compound & symmetry & case & functional & result & experiment \\
\hline
Bi$_{2}$Pd & I4/mmm & - & PBEsol & minimum optical phonon frequency ω$_{min}$ at the Γ point (imaginary modes negative) 42.20 cm^-1; coefficient of linear expansion at 300 K averaged over the three principal axes 17.89 ×10⁻⁶ K⁻¹; CTE perpendicular to c at 300 K 17.28 ×10⁻⁶ K⁻¹; CTE ∥ c at 300 K 19.09 ×10⁻⁶ K⁻¹; macroscopic Grüneisen parameter at 300 K 2.044; Cp (300 K) 77.31 J/(mol K) & - \\
ordered Hg$_{0.75}$Zn$_{0.25}$Se & I$\bar{4}$2m & - & r2SCAN+rVV10 & E above hull 24 meV atom⁻¹; cohesive energy 2.21 eV per atom; total DOS at the Fermi energy 0.002 per eV per atom; γ$_{bare}$ 0.012 mJ/(mol K²); density ρ 7.51 g/cm3; DFT+SOC formation energy -0.383 eV per atom & - \\
Sc$_{2}$MoN$_{4}$ & Pnma & - & PET-MAD, harmonic, on a structure that the potential relaxed and DFT didn't & ω$_{upper}$/ω$_{lower}$ of the lowest phonon gap (MLIP, 1 if none) 1.2; zero-point vibrational energy (ZPVE) from a machine-learning interatomic potential 75.3 meV atom⁻¹; vibrational entropy at 298 K from a machine-learning potential 116.2 J/(mol K) & - \\
Co$_{2}$Ga$_{2}$Ge & P$\bar{3}$m1 & - & PBEsol+DMFT & linear specific heat coefficient γ 9.655 mJ/(mol K²) & - \\
PdAuSe$_{4}$ & C2/m & - & r2SCAN & E above hull 70 meV atom⁻¹; cohesive energy 3.08 eV per atom; total DOS at the Fermi energy 0.35 per eV per atom; γ$_{bare}$ 4.92 mJ/(mol K²); density ρ 8.19 g/cm3; DFT+SOC formation energy -0.140 eV per atom & - \\
Ti$_{2}$RuAl$_{3}$ & P6$_{3}$/mmc & - & r2SCAN & E above hull 64 meV atom⁻¹; cohesive energy 4.95 eV per atom; total DOS at the Fermi energy 0.62 per eV per atom; γ$_{bare}$ 8.76 mJ/(mol K²); density ρ 4.98 g/cm3 & - \\
Rh2MnSe6 & P-1 & - & PBEsol+DMFT & linear specific heat coefficient γ 35.964 mJ/(mol K²) & - \\
PbPt$_{4}$Rh$_{3}$O$_{8}$ & R$\bar{3}$m & - & r2SCAN, harmonic & upper-to-lower edge frequency ratio of the lowest phonon band gap (r2SCAN, 1 if no gap) 1.05; DFT-r2SCAN zero point energy 63.4 meV atom⁻¹; vibrational entropy S$_{vib}$ at 298 K (r2SCAN) 382 J/(mol K) & - \\
Ca$_{5}$Au$_{2}$Ge & I4/mcm & - & r2SCAN & E above hull 41 meV atom⁻¹; cohesive energy 3.34 eV per atom; total DOS at the Fermi energy 0.37 per eV per atom; γ$_{bare}$ 6.96 mJ/(mol K²); density ρ 4.99 g/cm3; DFT+SOC formation energy -0.707 eV per atom & - \\
C15b LaMgNi$_{4}$ & - & - & r2SCAN & E above hull 0.0 meV atom⁻¹; cohesive energy 4.28 eV per atom; total DOS at the Fermi energy 0.63 per eV per atom; γ$_{bare}$ 8.94 mJ/(mol K²); density ρ 7.45 g/cm3 & Sommerfeld coefficient = 19.02 mJ/(mol K²) (with a slight excess of Mg, by thermal relaxation calorimetry, on a single crystal) \\
La2ZnIn & Fm-3m & - & r2SCAN & E above hull 32 meV atom⁻¹; cohesive energy 3.41 eV per atom; total DOS at the Fermi energy 0.79 per eV per atom; γ$_{bare}$ 7.48 mJ/(mol K²); density ρ 6.50 g/cm3 & - \\
RhNi$_{3}$Cu$_{3}$ & Cm & - & PBEsol+DMFT & linear specific heat coefficient γ 49.567 mJ/(mol K²) & - \\
LaRh2Si2N & I4/mmm & - & r2SCAN & E above hull 0.0 meV atom⁻¹; cohesive energy 6.09 eV per atom; total DOS at the Fermi energy 0.34 per eV per atom; γ$_{bare}$ 4.80 mJ/(mol K²); density ρ 7.24 g/cm3 & - \\
ScRh3 & Pm-3m & - & r2SCAN & constant-pressure heat capacity at 300 K 98.8 J/(mol K); heat capacity per unit mass at 300 K 0.279 J g⁻¹ K⁻¹; electronic specific heat C$_{el}$ 2.4 J/(mol K) & - \\
Pd$_{2}$Cu$_{2}$As & C2/c & - & r2SCAN & E above hull 50 meV atom⁻¹; cohesive energy 3.95 eV per atom; total DOS at the Fermi energy 0.34 per eV per atom; γ$_{bare}$ 3.95 mJ/(mol K²); density ρ 9.93 g/cm3 & - \\
CuMnSnS4 & Imma & - & r2SCAN & E above hull 3 meV atom⁻¹; cohesive energy 3.81 eV per atom; total DOS at the Fermi energy 0.29 per eV per atom; γ$_{bare}$ 4.76 mJ/(mol K²); density ρ 4.50 g/cm3; DFT+SOC formation energy -0.638 eV per atom & - \\
PtCu$_{8}$Au$_{2}$ & Immm & - & r2SCAN & E above hull 82 meV atom⁻¹; cohesive energy 3.98 eV per atom; total DOS at the Fermi energy 0.30 per eV per atom; γ$_{bare}$ 7.7 mJ/(mol K²); density ρ 12.21 g/cm3; DFT+SOC formation energy -0.011 eV per atom & - \\
MgPtAs & F$\bar{4}$3m & - & r2SCAN & E above hull 95 meV atom⁻¹; cohesive energy 4.09 eV per atom; total DOS at the Fermi energy 0.42 per eV per atom; γ$_{bare}$ 3.00 mJ/(mol K²); density ρ 8.79 g/cm3; DFT+SOC formation energy -0.652 eV per atom & - \\
zirconium digermanide (ZrGe2) & Cmcm & - & r2SCAN & 50 K vibrational entropy 6.3 J/(mol K); 100 K vibrational entropy 28.5 J/(mol K); 200 K vibrational entropy 68.7 J/(mol K); 298 K vibrational entropy 96.0 J/(mol K); 600 K vibrational entropy 146.7 J/(mol K); 1000 K vibrational entropy 184.5 J/(mol K) & - \\
PbCdO$_{3}$ & R$\bar{3}$ & - & a learned potential, harmonic, on a structure that the potential relaxed and DFT didn't & ω$_{upper}$/ω$_{lower}$ of the lowest phonon gap (MLIP, 1 if none) 1.16; zero-point vibrational energy (ZPVE) from a machine-learning interatomic potential 55.1 meV atom⁻¹; vibrational entropy at 298 K from a machine-learning potential 121.0 J/(mol K) & - \\
CuWS$_{4}$ & P2/c & under 6 GPa & PBEsol+DMFT & linear specific heat coefficient γ 7.614 mJ/(mol K²) & - \\
Ba$_{2}$Mo$_{2}$PO$_{5}$ & P4/mmm & - & PBEsol+DMFT & linear specific heat coefficient γ 9.67 mJ/(mol K²) & - \\
PrPt$_{2}$ & Fd$\bar{3}$m & - & a learned potential, harmonic, at constant volume, without any electrons' part, on a structure that the potential relaxed and DFT didn't & harmonic phonon heat capacity at 298 K calculated with a machine-learned potential 72.9 J/(mol K) & - \\
TaV5Mo2 & I4/mmm & - & r2SCAN & E above hull 87 meV atom⁻¹; cohesive energy 5.36 eV per atom; total DOS at the Fermi energy 1.02 per eV per atom; γ$_{bare}$ 19.28 mJ/(mol K²); density ρ 8.98 g/cm3; DFT+SOC formation energy -0.044 eV per atom & - \\